At the PET-OMAD-S (machine-learned potential) level, Cu3Au-type Ir₃Ti shows a lowest optical phonon at the zone centre (negative if imaginary) of 131.0 cm⁻¹, a mean linear thermal expansion coefficient at 300 K of 7.778 10⁻⁶/K, a mean Grüneisen parameter at 300 K of 2.470, a heat capacity at constant pressure at 300 K of 96.12 J/(mol K) and an entropy at 298.15 K of 131.88 J/(mol K).

At the DFT-PBEsol level, α′-Ag3In [Pm-3m] shows a lowest optical phonon at the zone centre (negative if imaginary) of 97.22 cm⁻¹, a mean linear thermal expansion coefficient at 300 K of 20.11 10⁻⁶/K, a mean Grüneisen parameter at 300 K of 2.709, a heat capacity at constant pressure at 300 K of 103.36 J/(mol K) and an entropy at 298.15 K of 179.28 J/(mol K). As measured, Ag3In (alloy, P63/mmc) has a linear thermal expansion coefficient of 18.63 10⁻⁶/K (343 to 523 K, thermomechanical analysis).

According to PET-OMAD-S (machine-learned potential), cubic F₂Sr (at a pressure of 6 GPa) has a lowest optical phonon at the zone centre (negative if imaginary) of 253.9 cm⁻¹, a mean linear thermal expansion coefficient at 300 K of 13.41 10⁻⁶/K, a mean Grüneisen parameter at 300 K of 1.594, a heat capacity at constant pressure at 300 K of 67.71 J/(mol K) and an entropy at 298.15 K of 75.12 J/(mol K). When F2Sr (CaF2 structure, Fm-3m) at ambient pressure is measured, the linear thermal expansion coefficient is 18.04 10⁻⁶/K (298 K, X-ray camera). When F2Sr (Fm-3m) at ambient pressure is measured, the heat capacity is 70.2 J/(mol K) (300 K) and the standard entropy is 82.1 J/(mol K) (298 K). When F2Sr (fluorite, Fm-3m) at ambient pressure is measured, the Grüneisen parameter is 1.637 (295 K).

At the DFT-PBEsol level, AgSbTe2 [R-3m] shows a lowest optical phonon at the zone centre (negative if imaginary) of 74.83 cm⁻¹, a mean linear thermal expansion coefficient at 300 K of 19.30 10⁻⁶/K, a mean Grüneisen parameter at 300 K of 2.314, a heat capacity at constant pressure at 300 K of 103.04 J/(mol K) and an entropy at 298.15 K of 197.16 J/(mol K). In the lab, AgSbTe2 (Fm-3m) shows a Grüneisen parameter of 2.05 and a standard entropy of 204.6 J/(mol K) (298 K, EMF). In the lab, AgSbTe2 (disordered rock salt, Fm-3m) shows a heat capacity of 105 J/(mol K) (ceramic, 295 K, differential scanning calorimetry).

At the DFT-PBEsol level, δ′-Al₃Li shows a lowest optical phonon at the zone centre (negative if imaginary) of 214.8 cm⁻¹, a mean linear thermal expansion coefficient at 300 K of 18.12 10⁻⁶/K, a mean Grüneisen parameter at 300 K of 1.576, a heat capacity at constant pressure at 300 K of 91.92 J/(mol K) and an entropy at 298.15 K of 97.64 J/(mol K).

According to DFT-PBEsol, orthorhombic FeS₂ has a lowest optical phonon at the zone centre (negative if imaginary) of 210.6 cm⁻¹, a mean linear thermal expansion coefficient at 300 K of 7.068 10⁻⁶/K, a mean Grüneisen parameter at 300 K of 1.432, a heat capacity at constant pressure at 300 K of 60.84 J/(mol K) and an entropy at 298.15 K of 50.46 J/(mol K). As measured, it has a heat capacity of 62 J/(mol K) (marcasite) and a standard entropy of 53.9 J/(mol K) (marcasite, 298.15 K). As measured, FeS2 (Pa-3) has a Grüneisen parameter of 1.47 (298 K, from measured expansion, compressibility, heat capacity). As measured, FeS2 (cubic, Pa-3) has a linear thermal expansion coefficient of 8.78 10⁻⁶/K (298 K, X-ray camera).

At the DFT-PBEsol level, Be [P63/mmc] shows a lowest optical phonon at the zone centre (negative if imaginary) of 467.9 cm⁻¹, a mean linear thermal expansion coefficient at 300 K of 10.01 10⁻⁶/K, a thermal expansion coefficient across the c axis at 300 K of 11.01 10⁻⁶/K, a thermal expansion coefficient along the c axis at 300 K of 8.002 10⁻⁶/K, a mean Grüneisen parameter at 300 K of 1.135 and a heat capacity at constant pressure at 300 K of 15.68 J/(mol K). As measured, Be (P63/mmc) has a linear thermal expansion coefficient of 11.6 10⁻⁶/K (hcp, 293 K), a linear thermal expansion coefficient of 12 10⁻⁶/K (α, hcp, in the basal plane, 293 K), a linear thermal expansion coefficient of 11 10⁻⁶/K (A3, single crystal, along c), a Grüneisen parameter of 1.2 and a heat capacity of 16.45 J/(mol K) (at STP).

At the PET-OMAD-S (machine-learned potential) level, Sc3BPb [Pm-3m] shows a lowest optical phonon at the zone centre (negative if imaginary) of 107.4 cm⁻¹, a mean linear thermal expansion coefficient at 300 K of 10.18 10⁻⁶/K, a mean Grüneisen parameter at 300 K of 1.327, a heat capacity at constant pressure at 300 K of 111.10 J/(mol K) and an entropy at 298.15 K of 149.65 J/(mol K).

At the DFT-PBEsol level, L12 AuCu₃ [Pm3̄m, #221] shows a lowest optical phonon at the zone centre (negative if imaginary) of 125.5 cm⁻¹, a mean linear thermal expansion coefficient at 300 K of 13.54 10⁻⁶/K, a mean Grüneisen parameter at 300 K of 2.278, a heat capacity at constant pressure at 300 K of 98.52 J/(mol K) and an entropy at 298.15 K of 142.00 J/(mol K). As measured, it has a linear thermal expansion coefficient of 15.9 10⁻⁶/K (Cu3Au I, ordered, 293 K), a heat capacity of 24.5 J/(mol K) for Cu0.75Au0.25 (298.15 K, isothermal calorimetry) and a standard entropy of 37.15 J/(mol K) for Cu0.75Au0.25 (S(298.15 K) - S(0) from isothermal calorimetry).

According to DFT-PBEsol, Ca2Pd2Cd [Immm] has a lowest optical phonon at the zone centre (negative if imaginary) of 72.93 cm⁻¹, a mean linear thermal expansion coefficient at 300 K of 14.05 10⁻⁶/K, a mean Grüneisen parameter at 300 K of 1.500, a heat capacity at constant pressure at 300 K of 124.30 J/(mol K) and an entropy at 298.15 K of 201.55 J/(mol K).

At the DFT-PBEsol level, hexagonal La₂O₃ (at a pressure of 4 GPa) shows a lowest optical phonon at the zone centre (negative if imaginary) of 109.5 cm⁻¹, a mean linear thermal expansion coefficient at 300 K of 9.598 10⁻⁶/K, a mean Grüneisen parameter at 300 K of 1.653, a heat capacity at constant pressure at 300 K of 107.90 J/(mol K) and an entropy at 298.15 K of 123.85 J/(mol K). When La2O3 (P-3m1) at ambient pressure is measured, the heat capacity is 108.8 J/(mol K) (298.15 K, evaluated compilation) and the standard entropy is 127.3 J/(mol K) (298.15 K, evaluated compilation). When La2O3 (hexagonal, P-3m1) at ambient pressure is measured, the linear thermal expansion coefficient is 11.9 10⁻⁶/K.

According to DFT-PBEsol, wurtzite MgS has a lowest optical phonon at the zone centre (negative if imaginary) of 84.59 cm⁻¹, a mean linear thermal expansion coefficient at 300 K of 3.882 10⁻⁶/K, a mean Grüneisen parameter at 300 K of 0.418, a heat capacity at constant pressure at 300 K of 43.92 J/(mol K) and an entropy at 298.15 K of 52.18 J/(mol K). In experiments on MgS (Fm-3m), the heat capacity is 45.58 J/(mol K) (298 K) and the standard entropy is 50 J/(mol K) (298 K). In experiments on MgS (cubic, Fm-3m), the linear thermal expansion coefficient is 14.6 10⁻⁶/K.

According to PET-OMAD-S (machine-learned potential), C₂SiTi [P4̄m2, #115] has a lowest optical phonon at the zone centre (negative if imaginary) of 133.2 cm⁻¹, a mean linear thermal expansion coefficient at 300 K of 2.066 10⁻⁶/K, a mean Grüneisen parameter at 300 K of 0.494, a heat capacity at constant pressure at 300 K of 64.92 J/(mol K) and an entropy at 298.15 K of 51.68 J/(mol K).

According to DFT-PBEsol, ordered Nb₀.₅Ta₀.₅W [P4/mmm, #123] has a lowest optical phonon at the zone centre (negative if imaginary) of 143.9 cm⁻¹, a mean linear thermal expansion coefficient at 300 K of 5.325 10⁻⁶/K, a mean Grüneisen parameter at 300 K of 1.709, a heat capacity at constant pressure at 300 K of 48.50 J/(mol K) and an entropy at 298.15 K of 66.14 J/(mol K).

According to DFT-PBEsol, N₂TaV [P6̄m2, #187] has a lowest optical phonon at the zone centre (negative if imaginary) of 229.1 cm⁻¹, a mean linear thermal expansion coefficient at 300 K of 4.525 10⁻⁶/K, a thermal expansion coefficient across the c axis at 300 K of 4.899 10⁻⁶/K, a thermal expansion coefficient along the c axis at 300 K of 3.777 10⁻⁶/K, a mean Grüneisen parameter at 300 K of 1.542 and a heat capacity at constant pressure at 300 K of 71.52 J/(mol K).

At the PET-OMAD-S (machine-learned potential) level, L10 CuNi shows a lowest optical phonon at the zone centre (negative if imaginary) of 193.3 cm⁻¹, a mean linear thermal expansion coefficient at 300 K of 14.11 10⁻⁶/K, a mean Grüneisen parameter at 300 K of 2.254, a heat capacity at constant pressure at 300 K of 47.50 J/(mol K) and an entropy at 298.15 K of 57.60 J/(mol K). In experiments on Cu0.5Ni0.5 (alloy, Fm-3m), the heat capacity is 24 J/(mol K) (nominal 50/50 alloy).

At the DFT-PBEsol level, TiCuAl [P3m1] shows a lowest optical phonon at the zone centre (negative if imaginary) of 88.09 cm⁻¹, a mean linear thermal expansion coefficient at 300 K of 15.57 10⁻⁶/K, a thermal expansion coefficient across the c axis at 300 K of 22.27 10⁻⁶/K, a thermal expansion coefficient along the c axis at 300 K of 2.179 10⁻⁶/K, a mean Grüneisen parameter at 300 K of 2.000 and a heat capacity at constant pressure at 300 K of 71.04 J/(mol K).

At the DFT-PBEsol level, Ge₂Si [I4₁/amd, #141] shows a lowest optical phonon at the zone centre (negative if imaginary) of 86.01 cm⁻¹, a mean linear thermal expansion coefficient at 300 K of 4.837 10⁻⁶/K, a mean Grüneisen parameter at 300 K of 0.660, a heat capacity at constant pressure at 300 K of 66.48 J/(mol K) and an entropy at 298.15 K of 83.52 J/(mol K).

At the PET-OMAD-S (machine-learned potential) level, antifluorite Li₂S (at a pressure of 15 GPa) shows a lowest optical phonon at the zone centre (negative if imaginary) of 498.8 cm⁻¹, a mean linear thermal expansion coefficient at 300 K of 12.73 10⁻⁶/K, a mean Grüneisen parameter at 300 K of 1.373, a heat capacity at constant pressure at 300 K of 54.87 J/(mol K) and an entropy at 298.15 K of 42.90 J/(mol K). Experiment gives Li2S (Fm-3m) at ambient pressure a standard entropy of 15 cal/(mol K) (298 K).

According to DFT-PBEsol, BeHfSi [P6₃/mmc, #194] has a lowest optical phonon at the zone centre (negative if imaginary) of 134.1 cm⁻¹, a mean linear thermal expansion coefficient at 300 K of 6.864 10⁻⁶/K, a thermal expansion coefficient across the c axis at 300 K of 6.132 10⁻⁶/K, a thermal expansion coefficient along the c axis at 300 K of 8.328 10⁻⁶/K, a mean Grüneisen parameter at 300 K of 1.370 and a heat capacity at constant pressure at 300 K of 58.53 J/(mol K).

At the PET-OMAD-S (machine-learned potential) level, C15 HfNi₂ shows a lowest optical phonon at the zone centre (negative if imaginary) of 95.83 cm⁻¹, a mean linear thermal expansion coefficient at 300 K of 11.09 10⁻⁶/K, a mean Grüneisen parameter at 300 K of 1.971, a heat capacity at constant pressure at 300 K of 71.82 J/(mol K) and an entropy at 298.15 K of 104.52 J/(mol K).

According to DFT-PBEsol, delafossite CuInO2 [R-3m] (at 6 GPa) has a lowest optical phonon at the zone centre (negative if imaginary) of 123.3 cm⁻¹, a mean linear thermal expansion coefficient at 300 K of 2.162 10⁻⁶/K, a mean Grüneisen parameter at 300 K of 0.390, a heat capacity at constant pressure at 300 K of 79.04 J/(mol K) and an entropy at 298.15 K of 95.08 J/(mol K).

At the DFT (LDA) level, Li₂MgPb [Fm3̄m, #225] shows a lowest optical phonon at the zone centre (negative if imaginary) of 136.7 cm⁻¹, a mean linear thermal expansion coefficient at 300 K of 30.87 10⁻⁶/K, a mean Grüneisen parameter at 300 K of 1.617, a heat capacity at constant pressure at 300 K of 94.64 J/(mol K) and an entropy at 298.15 K of 128.88 J/(mol K).

According to PET-OMAD-S (machine-learned potential), famatinite-type InGa3P4 [I-42m] has a lowest optical phonon at the zone centre (negative if imaginary) of 77.46 cm⁻¹, a mean linear thermal expansion coefficient at 300 K of 4.759 10⁻⁶/K, a mean Grüneisen parameter at 300 K of 0.618, a heat capacity at constant pressure at 300 K of 177.92 J/(mol K) and an entropy at 298.15 K of 231.68 J/(mol K).